DFT results

When Y4N2STe2 [C2/m] is calculated with r2SCAN, the volume is 24 Å³ per atom.
We ran r2SCAN on YTi₂N₃ [I4/mmm] (at 1.5 GPa) and found that its volume is 11 Å³ per atom.
We ran r2SCAN on Ti₄NbCN₄ [I4/mmm] and found that its volume is 10 Å³ per atom.
When CsAgOsCl6 [C2] is calculated with r2SCAN+rVV10, the volume is 31 Å³ per atom.
We ran r2SCAN on ZrTaOs [Imma] and found that its volume is 18 Å³ per atom.
We ran r2SCAN on Pb₃CdRu₄O₁₄ [C2] and found that its volume is 13 Å³ per atom.
When unstrained MgTi2O5 (Cmcm) is measured, the volume is 11.37 Å³/atom (diffraction). When karrooite (magnesium dititanate) (+0.8% biaxial strain in the (010) plane) is calculated with PET-OMAD-S (machine-learned potential), the volume is 11 Å³ per atom.
When Cd2Sn2AsP2Sb [C2] is calculated with PBEsol, the volume is 28 Å³ per atom.
When Rb₆MgGe₈ [Fmm2] is calculated with HSE06, the volume is 35 Å³ per atom.
We ran r2SCAN on Sc₆AlP₂Se₃ [C2/m] and found that its volume is 20 Å³ per atom.
When Co₂NiPd [P4/nmm] is calculated with EAM (force field), the volume is 12 Å³ per atom.
When Ca₁₂MgAg₆ [Im3̄] is calculated with r2SCAN, the volume is 32 Å³ per atom.
When Ag₂WO₄ (silver(I) tungstate) [Pnn2] is calculated with r2SCAN, the volume is 14 Å³ per atom.
When Tl₂Zr₂S₅ [C2/c] is calculated with r2SCAN+rVV10, the volume is 26 Å³ per atom.
We ran r2SCAN+rVV10 on Nb₄KrF₂₂ [P1] and found that its volume is 15 Å³ per atom.
We ran r2SCAN on Zr7Pd3 [P63mc] and found that its volume is 21 Å³ per atom.
When Cd₂Hg₂STe₃ [P3m1] (-0.5% biaxial strain in the (0001) plane) is calculated with rMS-RPBEl, the volume is 33 Å³ per atom.
When Ba₂MoN₃ [P1̄] is calculated with r2SCAN, the volume is 20 Å³ per atom.
When LuCu6O8 [Fm-3m] is calculated with HSE06, the volume is 13 Å³ per atom.
When Y₃IrCu₃ [C2/m] is calculated with r2SCAN, the volume is 20 Å³ per atom.
We ran r2SCAN on TaNb₂W₂ [Cmcm] and found that its volume is 17 Å³ per atom.
We ran r2SCAN on BeGa2SiN4 [I-42m] and found that its volume is 10 Å³ per atom.
As measured, Ba2YGaTe5 (Cmc21) has a volume of 34.73 Å³/atom (153 K, diffraction). We ran HSE06 on Ba₂YGaTe₅ [Cmc2₁] and found that its volume is 36 Å³ per atom.
Experimentally, RhSn2 (I4/mcm) has a volume of 19.37 Å³/atom (diffraction). When RhSn₂ [Fddd] is calculated with PBEsol, the volume is 20 Å³ per atom.